Simulation summary

* Al2 C3 N6 in R3̄c, Co on the Al site: r2SCAN with HSE06 band edges transition level above valence band (+1/0) 0.70 eV, transition level below conduction band (+1/0) 3.47 eV, transition level above valence band (0/-1) 2.21 eV, transition level below conduction band (0/-1) 1.96 eV
* O8 Sr3 Ta2 in C2/c: HSE06 computed least direct gap 5.67 eV, computed band gap with spin-orbit coupling 5.66 eV, density 6.28 g/cm³, energy above competing phases 48 meV/atom
* WTeS on MoSeTe: r2SCAN+rVV10 with HSE06 band edges electron barrier from the lower sheet into the upper -0.893 eV
* Al1 Te8 V4 in F4̄3m: r2SCAN+rVV10 density 6.08 g/cm³, energy above competing phases 20 meV/atom, cohesive energy 3.89 eV/atom
* amorphous Ti51Ba49 oxide: r2SCAN+rVV10 (remark: a learned potential made the glass) electronic dielectric constant 3.79, static dielectric constant 15.6
* Ca1 F1 S1 in C2/m: HSE06 density 2.655 g/cm³, mean distance to the nearest neighbour 2.204 Å, lattice constant a 6.691 Å, lattice constant b 4.428 Å, lattice constant c 7.720 Å, β of the conventional cell 94.72 °
* Ag2 Al1 O4 Sc1 in P2/m: HSE06 lattice constant a 5.302 Å, lattice constant b 3.053 Å, lattice constant c 6.389 Å, density 5.886 g/cm³, mean distance to the nearest neighbour 1.990 Å, β of the conventional cell 106.4 °
* Co1 Li2 O7 P2 in C2/c: HSE06 sizes of the largest moments within atomic spheres (Co) 2.58 μB
* Ca1 N4 P2 in Cc, conduction-band electrons: r2SCAN with spin–orbit coupling Seebeck coefficient at 600 K (doping 1e+18 per cm³) -682 μV/K, Seebeck coefficient at 600 K (doping 1e+19 per cm³) -485 μV/K, Seebeck coefficient at 600 K (doping 1e+20 per cm³) -298 μV/K, Seebeck coefficient at 600 K (doping 1e+21 per cm³) -149 μV/K
* Cs2 Hf1 Mo3 O12 in C2/c: r2SCAN shear modulus 12.9 GPa, Young's modulus 32.9 GPa, Poisson ratio 0.28, density 4.35 g/cm³, hydrostatic bulk modulus 21.0 GPa, universal anisotropy index 1.7
* Cl3 Cs2 F1 K1 Rb1 in Pm: HSE06+BSE binding energy of the lowest direct exciton 1.136 eV, energy of the lowest bright exciton 5.044 eV, refractive index at 589 nm with excitons 1.681
* Cr2 Si6 Ti1 in C222: r2SCAN magnetic moment 0.21 μB/atom
* Ba1 Ge2 Ru2 in Fddd, dilute La impurity: r2SCAN (remark: it replaces Ba) heat of solution at saturation 0.53 eV, change of volume -6.3 Å³ per solute atom
* F6 Mg1 Na1 Tl1 in P4₂nm: r2SCAN electron density of states mass 0.73 m_e, effective density of conduction states at 300 K 1.6e+19 per cm³, distance to the next conduction band 0.70 eV, hole mass 6.8 m_e, hole density of states mass 19 m_e, effective density of valence states at 300 K 2.1e+21 per cm³
* Hf1 Rh2 Zn1 in Fm3̄m: PBEsol+DMFT computed band gap 0.00 eV
* Ba3 Po2 Se1 in P3̄m1: r2SCAN with spin–orbit coupling valence spin splitting 0.00 meV, valence spin splitting coefficient α 0.00 eV Å, conduction spin splitting 0.00 meV, conduction spin splitting coefficient α 0.00 eV Å
* Zr5HgIn4 in P4/mmm: r2SCAN nearest neighbours (Zr–Hg) 3.09 Å, nearest neighbours (Zr–In) 3.13 Å, nearest neighbours (In–In) 3.14 Å, nearest neighbours (Zr–Zr) 3.14 Å
* SrHf4S8 in C2/m: r2SCAN+rVV10 permittivity at 633 nm (ε1) 4.6, permittivity at 633 nm (ε2) 0.22
* Fe1 Ge1 Rh1 Ru1 in F4̄3m: r2SCAN formation energy -0.32 eV/atom
* Sc2Co3Pt in R-3m: r2SCAN electrons per atom (filled shells, Sc 3d) 1.9, band centre from the Fermi level (filled shells, Sc 3d) -2.43 eV, electrons per atom (filled shells, Co 3d) 7.8, band centre from the Fermi level (filled shells, Co 3d) -2.49 eV, electrons per atom (filled shells, Pt 5d) 9.0, band centre from the Fermi level (filled shells, Pt 5d) -4.20 eV
* monolayer BiOI on Pd(111): r2SCAN+rVV10 with HSE06 band edges (remark: this method failed a lab check: a barrier's change between two contacts, against spectra) hole barrier 2.29 eV
* Cu4Au5Zn4 in I4/m: r2SCAN volume 14.7 Å³/atom
* Ba3Mn2O8 in R-3m: r2SCAN linear response Curie-Weiss temperature by linear response -15 K
* V2Al2Zn in P-1: HISS (remark: doubtful: it relaxed to a cell whose proportions differ from the given one's by over 8%) computed band gap 0.00 eV
* Cs4 S4 Si1 in P4₂/nmc, (110) face: r2SCAN surface ionization energy 3.43 eV
* C₂₀H₂₀AsF₆O₄S₁₂ in P1̄, under 3 GPa: HSE06+D3(BJ) volume 10.2 Å³/atom [expt.: C20H20AsF6O4S12 (P-1) at ambient pressure: volume 12.47 Å³/atom (293 K, diffraction)]
* As1 Ru1 Ta1 in F4̄3m, Si on the As site: r2SCAN with HSE06 band edges transition level above valence band (0/-1) 0.01 eV, transition level below conduction band (0/-1) 1.32 eV
* cubic IrP₃(100) grown on cubic LaN(100): r2SCAN+rVV10 work of separation 1.84 J/m², shortest distance across 1.67 Å, interface dipole 2.74 eV
* Ag1 Ba2 Pt1 Zn1 in P2₁/m: r2SCAN nearest neighbours (Pt–Zn) 2.55 Å, nearest neighbours (Ag–Zn) 2.66 Å, nearest neighbours (Ba–Pt) 3.20 Å
* Bi1 I1 Na2 O6 in P2₁/c: r2SCAN mean Bader basin volume (Na) 8.2 Å³, mean Bader basin volume (Bi) 17.5 Å³, mean Bader basin volume (I) 8.5 Å³, mean Bader basin volume (O) 14.7 Å³
* Mo4 Nb1 W1 in P3m1: PET-MAD-S 1.6 (machine-learned potential) formation energy -0.02 eV/atom
* ordered Mg₀.₅Hg₀.₅Te in Pmn2₁: PET-OMat-S (machine-learned potential) volume 35.6 Å³/atom